Calculated properties

[r²SCAN+rVV10] CaF2(111) (fluorite structure) with a Cu3Au(111) overlayer (remark: this method failed a lab check: a work of adhesion's change between two substrates): work of separation = 0.41 J/m^2, adhesion work (no more than twice the surface energy of the metal) = 0.41 J/m^2, equilibrium wetting angle θ_eq = 139 degrees
[r2SCAN meta-GGA] ZrSi2 on Si(001), with segregated Li: interface energy = 0.85 J/m^2
[DFT-LDA] InP, (110) film, about 10 Å thick: electron affinity χ = 4.4 eV
[HSE06 hybrid DFT] Ti2Cu3 (space group I4/mmm), +1% biaxial strain in the (001) plane, other dimensions held (remark: doubtful: the k-mesh, or the interpolation on it, may be too coarse): largest atomic spin magnetic moment = 0.608 Bohr magnetons
[optB88-vdW] Au3Ag2Zn2 (space group #12), (001) surface plane, 6.3 Å film: electron work function = 4.8 eV
[r2SCAN meta-GGA] Cu8Zn2Al (space group #12): modulus of the aluminum nuclear quadrupole coupling e²Qq/h = 0.976 MHz, highest NQR transition frequency for Al = 0.290 MHz
[r²SCAN+rVV10] C6H6N2O2 (space group #14): hole band mass in a direction inclined at 11° to [100] = 3.4 m_e, effective mass of holes in the b direction = 5.0 m_e, effective mass of holes at 11° to the ab-plane normal = 6.8 m_e
[r2SCAN meta-GGA] Sc3Au4Zn2In2 (space group #164): CIE L* = 78, a* coordinate in CIELAB color space = 5, CIELAB b* (+ yellow, − blue) = -1, metric chroma C*_ab = 5
[r2SCAN meta-GGA] La11Co4Ga9 (space group #65): average volume per atom = 24 A^3/atom
[r²SCAN+U+rVV10] CsMnBr3 (space group P63/mmc): largest spin magnetic moment in an atom-centered sphere = 4.54 Bohr magnetons, energy of the lowest competing magnetic order relative to the lowest altermagnetic order = -0.3 meV per magnetic atom [measured: ordered moment 3.5 μB (CsNiCl3 type, for Mn, 4.5 K)]
[r2SCAN meta-GGA] FeNi4 (space group #87), (121) surface plane, top layer FeNi4, then FeNi4: electron work function = 5.0 eV [measured: FeNi4 (Fm-3m): work function 5 eV]
[r2SCAN meta-GGA] Ba2In2O5 (space group #98): average volume per atom = 17 A^3/atom [measured: Ba2In2O5 (Ima2): volume 16.97 Å³/atom (diffraction)]
[r2SCAN meta-GGA] AgPb(CO3)2 (space group #15): antiferromagnetic ordering temperature = 69 K, magnetic ordering temperature in the mean-field approximation = 160 K, Weiss constant θ = -160 K, magnon bandwidth W = 97 meV, maximum magnon velocity = 70 km/s
[r2SCAN meta-GGA] Ba2UO2(PO4)2 (space group P-1): √⟨u²⟩ per Cartesian component for Ba at 0 K = 0.040 angstrom, √⟨u²⟩ per Cartesian component for U at 0 K = 0.030 angstrom, √⟨u²⟩ per Cartesian component for P at 0 K = 0.043 angstrom, √⟨u²⟩ per Cartesian component for O at 0 K = 0.064 angstrom
[r2SCAN meta-GGA] CrV3Se6 (space group #2), (30-2) surface plane, top layer CrV3Se6, then CrV3Se6: azimuthally averaged tensile surface stress = -0.1 N/m
[r2SCAN meta-GGA] LaPd2Ag (space group #59): enthalpy of formation = -0.6 eV atom⁻¹